r2SCAN + SOC gives holes in AgBiZnO<sub>4</sub> in Imma (remark: The undoped crystal's own electrons and holes change the coefficient by 10 μV/K or more up to 10²¹ per cm³ at 300 K, up to 10²¹ at 600 K and up to 10²¹ at 900 K, and the second set's often at heavier doping and lower temperature too. Those values, of which some even have their sign reversed, hang on the overlap, and on giving electrons and holes the same relaxation time. r2SCAN can close a real gap. HSE06 gives these bands a gap of 0.37 eV; The holes are so heavy that they may hop rather than move in bands, which the calculation assumes) a (S²σ/τ)_max at T = 300 K of 4.9 ×10¹⁰ W/(m K² s) and a (S²σ/τ)_max at T = 600 K of 0.19 ×10¹⁰ W/(m K² s). r²SCAN predicts that chalcopyrite magnesium germanium arsenide (at 600 K) has a third-order force as a percentage of the second-order force for classical thermal displacements of 25, a four-phonon share of heat-carrying phonon scattering in per cent of 17 and a percent of lattice heat conduction due to interband phonon tunneling of 2. AM05 predicts that Lu<sub>2</sub>CrAlO<sub>6</sub> in P4/mmm (remark: not the ground state) has a directionally averaged hole effective mass (harmonic mean) of 1.377 m0 and a maximum atom-resolved spin moment of 2.612 μB. r²SCAN predicts that LiLa<sub>2</sub>NpS<sub>6</sub> in P2<sub>1</sub>/c has a largest local spin moment inside an integration sphere of 2.31 μB and a ΔE (lowest non-altermagnetic order minus lowest altermagnetic order) of -0.9 meV per magnetic atom. r2SCAN + SOC predicts that holes in yttrium disulfide (YS<sub>2</sub>) in C2/m has a (S²σ/τ)_max at T = 300 K of 13 ×10¹⁰ W/(m K² s), a (S²σ/τ)_max at T = 600 K of 36 ×10¹⁰ W/(m K² s) and a (S²σ/τ)_max at T = 900 K of 57 ×10¹⁰ W/(m K² s). r²SCAN gives InSe2O5F in C2221 a centroid of the In-projected phonon DOS of 168 cm⁻¹, a centroid of the Se-projected phonon DOS of 251 cm⁻¹, a centroid of the O-projected phonon DOS of 426 cm⁻¹ and a centroid of the F-projected phonon DOS of 269 cm⁻¹. HSE gives B27 titanium monosilicide (+0.5% biaxial strain in the (001) plane) a density of states N(E) averaged over approximately E<sub>F</sub> ± 0.2 eV of 0.182 states/eV per atom, an E(ε) − E(0) of 0.822 meV atom⁻¹ and a mean in-plane stress (negative in compression) of 1.673 GPa. r²SCAN predicts that LiPdF<sub>5</sub> in C2/c has an effective mass of electrons of 1.80 m0. HSE gives Cr<sub>5</sub>Se<sub>6</sub> in P-31c a calculated energy gap for one spin direction of 2.61 eV. r2SCAN with HSE06 band edges gives the phosphorus vacancy in α-zinc diphosphide in P4<sub>3</sub>2<sub>1</sub>2 (site 8b at 0.01 0.02 0.37) a full width at half maximum of the emission band at 300 K for hole capture at charge -1 of 0.32 eV. r²SCAN gives In4Sn4Bi in I4/mmm an unscreened free-carrier plasma energy ħω_p of 7.74 eV, a lowest volume plasmon energy E<sub>p</sub> of 12.06 eV, a plasmonic FOM (−Re ε/Im ε) at 633 nm of 1.5, a solar absorptance of an opaque sample of 14 %, a visible light transmission (VLT) through a 10 nm film of 11 % and a width of the photon-energy range with hyperbolic dispersion of 0.00 eV. r2SCAN+rVV10 predicts that Sb2AsSe in Cm has a volumetric mass density of 6.33 g cm⁻³, an E<sub>compound</sub> − E<sub>competing</sub> phases of 118 meV atom⁻¹, a cohesive energy of the solid of 2.85 eV atom⁻¹ and a density of states at the Fermi energy of 0.31 per eV per atom. G0W0+BSE gives Na6Si2O7 in P2/c a binding energy of the first direct exciton of 1.129 eV and an index of refraction at 589 nm (excitons included) of 1.586. Experiment gives Na6Si2O7 (phase not stated) a refractive index of 1.524 (at 589 nm, least principal value). rev-vdW-DF2 predicts that Sc<sub>2</sub>SBr<sub>2</sub> in P3m1 has an E<sub>f</sub> of -1.4 eV atom⁻¹. r2SCAN+rVV10 gives HoOCl in R-3m an E<sub>f</sub> of -3.6 eV atom⁻¹. When HoOCl (P4/nmm) is measured, the formation enthalpy is -995.4 kJ/mol (powder, 298 K, oxide melt drop solution calorimetry). r2SCAN+rVV10 predicts that Sr<sub>2</sub>CeHfAs<sub>4</sub> in P2/m has an energy above the hull (EAH) of 14 meV atom⁻¹, a cohesive energy of the solid of 4.81 eV atom⁻¹, a volumetric mass density of 6.26 g cm⁻³ and a spin-orbit-corrected formation energy per atom of -1.416 eV atom⁻¹.